Ca2MnN3 [C2/c] by r²SCAN → average on-site force constant of Ca 110 N/m, average on-site force constant of Mn 535 N/m, average on-site force constant of N 217 N/m
tetragonal Ir3CoY2Ge4 [No. 115] by r²SCAN → orbital-resolved DOS at EF for Y 4d (eV⁻¹ per Y atom) 0.67, orbital-resolved DOS at EF for Co 3d (eV⁻¹ per Co atom) 0.81, orbital-resolved DOS at EF for Ir 5d (eV⁻¹ per Ir atom) 0.49, orbital-resolved DOS at EF for Ge 4s (eV⁻¹ per Ge atom) 0.033, orbital-resolved DOS at EF for Ge 4p (eV⁻¹ per Ge atom) 0.34
BaScHS2 [P4/mmm] by r²SCAN → electron DOS effective mass 1.1 m_0, Nc at 300 K 3.1e+19 cm^-3, energy separation to the next conduction band 0.91 eV, hole effective mass mp* 0.58 m_0, density of states effective mass of holes 0.79 m_0, 300 K effective density of valence-band states NV 1.8e+19 cm^-3
tetragonal SnGaIr [No. 139] by r²SCAN (remark: metallic, and in good metals electrons carry most of the heat) → bulk-to-shear modulus ratio 2.86, longitudinal speed of sound 4.27 km/s, transverse sound velocity 2.09 km/s, average elastic wave velocity vm 2.34 km/s, θD 260 K, minimum lattice contribution to the thermal conductivity 0.65 W m⁻¹ K⁻¹
cubic Cu2YMg [No. 225] by SevenNet-l3i5 (machine-learned potential) → formation enthalpy -0.21 eV per atom
V2Fe [P-3m1], at 2.5 GPa by GGA-PBEsol → computed band gap Eg 0.00 eV
non-crystalline Si49C40H11 (at.%, ρ = 2.428 g/cm³) by r2SCAN+rVV10 (remark: a learned potential made the glass) → minimum thermal conductivity at 300 K (Cahill-Pohl model) 1.5 W m⁻¹ K⁻¹, high-temperature amorphous limit of thermal conductivity (Cahill–Pohl) 2.1 W m⁻¹ K⁻¹, longitudinal wave velocity 9.11 km/s, shear wave velocity 5.82 km/s
monoclinic CdEuB5O10 [No. 14], at 300 K by r²SCAN → lattice thermal conductivity along the a axis 3.0 W m⁻¹ K⁻¹, b-direction phonon thermal conductivity kph 2.9 W m⁻¹ K⁻¹, lattice part of the thermal conductivity along c 2.6 W m⁻¹ K⁻¹
cubic Al2Hg [No. 225], on the lattice of AuAl2 by r²SCAN → mean nearest-neighbour distance 2.603 Å, mean distance d_avg of the 8 nearest atoms from the Hg site 2.603 Å
triclinic C15H9Br3N2O2 [No. 1] by r2SCAN+rVV10 → nitrogen 2p occupation number per atom 3.5, occupied N 2p band center relative to the valence band maximum -5.39 eV, bromine 4p occupation number per atom 5.0, occupied Br 4p band center relative to the valence band maximum -2.46 eV
rhombohedral NiTiO3(0001) with a cubic ZnTe(111)B overlayer by r2SCAN+rVV10 → work of separation (WoS) 1.05 J m-2, shortest interfacial contact distance 2.00 Å, interface dipole potential 1.09 eV
monoclinic AlInCu2O4 [No. 10] by MS0 (remark: doubtful) → reciprocal of the direction-averaged inverse hole effective mass 1.103 m_0
Sc6Zr2O [P-3m1] by r²SCAN → largest atomic magnetic moment 0.89 Bohr magnetons, saturation magnetic polarisation Js 0.00 T, absolute spin polarisation at the Fermi level 0.00 %
C14 TiCr2 [P63/mmc] by B3LYP → lattice constant a 4.908 Å, c lattice constant 7.805 Å; vs expt.: a = 4.942, c = 7.992 Å (powder XRD)
orthorhombic PdY [No. 63], +2.4% uniaxial strain along [010] by HSE → frequency of the lowest Γ-point optical mode (negative values denote imaginary frequencies) 89.60 cm⁻¹
NaCeCu2Cl8 [P-1] by r2SCAN+U shifted to the HSE06 gap → refractive index in the long-wavelength limit 2.19, high-frequency dielectric constant ε∞ 4.80, refractive index at a wavelength of 589 nm 1.60, long-wavelength Δn 0.596, Δn(589 nm) 0.966, optical absorption edge at 1 μm⁻¹ (direct transitions only) 0.93 eV